Calculations on Mn1 Mo1 P1 (P-62m, No. 189) with r²SCAN yield a mean net atomic charge of Mo from Bader analysis of 0.70 e, a mean net atomic charge of Mn from Bader analysis of 0.49 e and a mean net atomic charge of P from Bader analysis of -1.20 e.
Calculations on C1 In1 Ni1 Rh2 (P4/mmm, No. 123) with r²SCAN yield a formation energy per atom of -0.13 eV per atom.
With r²SCAN, we obtain for Bi1 Ge3 Sr2 Zn4 (P-4m2, No. 115) a shear modulus of 25.3 GPa, a tensile modulus of 66.4 GPa, a Poisson's ratio σ of 0.31, a theoretical density of 6.50 g/cc, a bulk modulus of 59.3 GPa and a universal anisotropy index (5G_V/GR + KV/KR − 6) of 0.66.
Measurements on MgH2 (P42/mnm) find a volume of 10.27 Å³/atom (diffraction). Calculations on α-PbO2-type magnesium hydride with r²SCAN yield a volume of 9.9 A^3/atom.
With r2SCAN+rVV10, we obtain for As2 Pd1 Sr3 (Pnma, No. 62) an average electron effective mass of 0.45 m0.
With HSE06 with spin–orbit coupling, we obtain for mobile electrons in Ag2 S2 Sr1 (P-3m1, No. 164) a thermopower S with 1e+18 carriers/cm³ at 600 K of -386 uV/K, a thermopower S with 1e+19 carriers/cm³ at 600 K of -198 uV/K and a thermopower S with 1e+20 carriers/cm³ at 600 K of -65 uV/K.
Calculations on Ti (10-11)/1L-MoSe2 with r2SCAN+rVV10 with HSE06 band edges (remark: the sheet didn't stay whole; this method failed a lab check: a barrier's change between two contacts, against spectra) yield an n-SBH of 0.943 eV and a p-SBH of 0.863 eV.
With r2SCAN with HSE06 band edges, we obtain for Mg on Ga's site in ZnGa3ON3 (P1) (site 1a at 0.15 0.32 0.76, in equilibrium with the phases into which the crystal would decompose) (remark: further charges may be stable) a defect formation energy at the valence band maximum (q = 0) of 3.32 eV and a defect formation energy at the valence band maximum (q = -1) of 3.69 eV.
Calculations on CaCoN3 (C2/m) with r²SCAN yield a F_vib(50 K) of 79 meV atom⁻¹, a F_vib(100 K) of 78 meV atom⁻¹, a F_vib(200 K) of 67 meV atom⁻¹, a F_vib(298 K) of 49 meV atom⁻¹, a F_vib(600 K) of -41 meV atom⁻¹ and a F_vib(1000 K) of -213 meV atom⁻¹.
With r²SCAN, we obtain for MgZnMo2N4 (P-3m1) (-1.2% uniaxial strain along [0001]) a hole effective mass (harmonic mean over directions) of 0.633 m0, an E_strain of 2.710 meV atom⁻¹ and an axial stress under uniaxial loading (tensile positive) of -7.302 GPa.
With r2SCAN+rVV10, we obtain for Ag2 Sn1 Te3 (Cmc2_1, No. 36) a volume of 33.0 A^3/atom.
Calculations on As1 Au1 Se4 Tl2 (C2, No. 5) with r2SCAN+rVV10 yield an energy above the convex hull of 67 meV atom⁻¹, a crystal binding energy relative to isolated atoms of 3.00 eV per atom, a theoretical density of 7.26 g/cc and a ΔEf with SOC of -0.158 eV per atom.
Calculations on the (110) In2 Sc3 Te6 surface (C2/m, No. 12) (17.8 Å film) with r2SCAN+D3(BJ)-ATM yield an electronic density of states near the Fermi level (within about 0.2 eV) of 0.234 states/eV per atom.
With r²SCAN, we obtain for Ni1 S8 Ti4 (C2/m, No. 12) a bulk elastic modulus of 65 GPa.
Calculations on LaNiIrO6 (P312) with r2SCAN+U shifted to the HSE06 gap yield an ordinary-ray index of refraction at a wavelength of 589 nm of 3.22 and an index of refraction for c-polarized light (589 nm) of 2.72.
With HSE, we obtain for lead zirconate (R-3c, No. 167) a theoretical Eg (direct) of 3.78 eV, a theoretical band-gap energy (incl. SOC) of 3.42 eV and a theoretical minimum vertical band gap in the presence of SOC of 3.42 eV.